First-principles data

Ga₄Cu₃Sc₂ [Cmce] was studied in r2SCAN, where its volume equals 16 Å³ per atom.

Ca3Co2H12 [P-3m1] was studied in r2SCAN, where its volume equals 9 Å³ per atom.

Ti₂Ge [Pnma] was studied in r2SCAN, where its volume equals 16 Å³ per atom.

Within r2SCAN, Ag2Ga7 [P-31m] is found to have a volume of 17 Å³ per atom.

Within HSE06, V3Cr2W7 [Immm] is found to have a volume of 14 Å³ per atom.

Mg₄CsAsP₂ [P4/mmm] was studied in r2SCAN+rVV10, where its volume equals 26 Å³ per atom.

Al₃CuTa₂ [R3̄m] was studied in EAM (force field) (remark: doubtful: it relaxed to a cell whose proportions differ from the given one's by over 8%), where its volume equals 16 Å³ per atom.

Within OFR2, AgIr2Cu [P4/mmm] is found to have a volume of 14 Å³ per atom.

Fe₃Se₂S [Pmmn] was studied in r2SCAN, where its volume equals 21 Å³ per atom.

Within HSE06, Ge₄RuP₄ [P1] (biaxially strained by -3% in the (001) plane) is found to have a volume of 17 Å³ per atom.

AlScN₂ [P3m1] was studied in PBEsol, where its volume equals 12 Å³ per atom.

Within r2SCAN+rVV10, PrPoCl [P4/nmm] is found to have a volume of 29 Å³ per atom.

Within r2SCAN+rVV10, Zn₃HgTe₄ [R3m] is found to have a volume of 30 Å³ per atom.

Ag₆AsPO₈ [R3] (biaxially strained by -1.5% in the (101̄0) plane) was studied in HSE06, where its volume equals 14 Å³ per atom.

Within AM05, RhMo₃ [Pm3̄n] is found to have a volume of 15 Å³ per atom.

LiNb2B6 [P6/mmm] was studied in r2SCAN, where its volume equals 9 Å³ per atom.

C₂₄H₁₆Cl₄Hg₂N₆ [P1̄] was studied in r2SCAN+rVV10, where its volume equals 12 Å³ per atom.

ZnAgSr [P6̄2m] was studied in vdW-DF2 (remark: doubtful: it relaxed to a cell whose proportions differ from the given one's by over 8%), where its volume equals 28 Å³ per atom.

TiZrCSe [P6̄m2] was studied in r2SCAN, where its volume equals 15 Å³ per atom.

Within r2SCAN+rVV10, K₃SbSe₃ [P2₁3] is found to have a volume of 33 Å³ per atom. Experimentally, it has a volume of 33.51 Å³/atom (diffraction).

Within r2SCAN, Zr(AsO4)F [C2/m] is found to have a volume of 13 Å³ per atom.

Within PBEsol, SnHgCu₂Se₃Te [Cm] is found to have a volume of 25 Å³ per atom.

Within LDA, Na₂K₂OSe [P4mm] (biaxially strained by -0.8% in the (100) plane) is found to have a volume of 20 Å³ per atom.

PbHg₂Sn₃S₆ [P3̄1m] was studied in PET-MAD-S 1.6 (machine-learned potential), where its volume equals 24 Å³ per atom.

Within r2SCAN, CuYCaTe₂S [Cmcm] is found to have a volume of 25 Å³ per atom.

Ta4Ag [I4/m] was studied in r2SCAN, where its volume equals 18 Å³ per atom.

Within PBEsol, Ga5Sb2AsTe3 [Pmm2] is found to have a volume of 29 Å³ per atom.

Within r2SCAN, Zn₃Pd₂RhZr₃ [P6̄2m] is found to have a volume of 17 Å³ per atom.

Within PBEsol, BiCaO₃ [R3̄] is found to have a volume of 15 Å³ per atom.

Ta9W [P4/mmm] was studied in r2SCAN, where its volume equals 18 Å³ per atom.

Within HSE06+D3(BJ), NbTiSe₄ [P2/m] is found to have a volume of 20 Å³ per atom.

Within r2SCAN+U, AlCuCsF₆ [Imma] is found to have a volume of 14 Å³ per atom.